{"formula": "Pmmn Cu3Al(100) on Cmc21 Si2N2O(010)", "xc": "r2SCAN+rVV10 with HSE06 band edges", "remark": "this method failed a lab check: a barrier's change between two metals on one substrate", "n-type Schottky barrier [eV]": 4.45, "p-type Schottky barrier [eV]": 2.20}
{"formula": "rhombohedral indium chromium oxide (InCrO3)", "sg": "R3c, rhombohedral", "xc": "r2SCAN+U", "largest local moment [μ_B]": 2.46, "saturation magnetisation μ_0M_s [T]": 0.63, "energetic preference for ferromagnetism over the lowest-lying alternative ordering [meV per magnetic atom]": 0.5, "experimental value": "InCrO3 (Pnma): ordered moment 2.5 μB (for Cr, at 1.5 K, by neutron diffraction, on a polycrystal)"}
{"formula": "monoclinic sodium plutonium titanium selenide (Na2PuTiSe4)", "sg": "P2/m, monoclinic", "xc": "r²SCAN", "Ti–Se nearest-neighbor distance [Å]": 2.71, "Pu–Se nearest-neighbor distance [Å]": 2.85, "Na–Se nearest-neighbor distance [Å]": 2.92}
{"formula": "orthorhombic barium tantalum nitride (Ba5TaN5)", "sg": "Pbcm, orthorhombic", "xc": "r²SCAN", "electron occupation of the 5p subshell per barium atom": 5.9, "occupied Ba 5p band center relative to the valence band maximum [eV]": -12.59, "electron occupation of the 5d subshell per tantalum atom": 3.2, "occupied Ta 5d band center relative to the valence band maximum [eV]": -2.56, "electron occupation of the 2p subshell per nitrogen atom": 4.5, "occupied N 2p band center relative to the valence band maximum [eV]": -1.49}
{"formula": "zircon-type holmium phosphate", "xc": "r²SCAN", "lattice vibrational free energy at 50 K [meV per atom]": 89, "lattice vibrational free energy at 100 K [meV per atom]": 88, "lattice vibrational free energy at 200 K [meV per atom]": 81, "lattice vibrational free energy at 298 K [meV per atom]": 67, "lattice vibrational free energy at 600 K [meV per atom]": -7, "lattice vibrational free energy at 1000 K [meV per atom]": -156}
{"formula": "tetragonal calcium iridium aluminum silicide (CaIrAl4Si2)", "sg": "P4/mmm, tetragonal", "xc": "r²SCAN", "D(E) averaged from about 0.2 eV below to about 0.2 eV above E_F [states/eV per atom]": 0.184}
{"formula": "Ni3Cu", "sg": "Pm-3m", "xc": "r2SCAN, with independent particles", "optical constant k of the film at 193 nm": 1.91, "film refractive index at 193 nm": 1.18}
{"formula": "orthorhombic Ag2MgGeS4", "sg": "Pmn21, orthorhombic", "case": "for T = 300 K", "xc": "r²SCAN", "lattice thermal conductivity (κ_l) along [100] [W/(m K)]": 1.4, "b-axis lattice thermal conductivity [W/(m K)]": 0.71, "LTC along the c-axis [W/(m K)]": 0.94}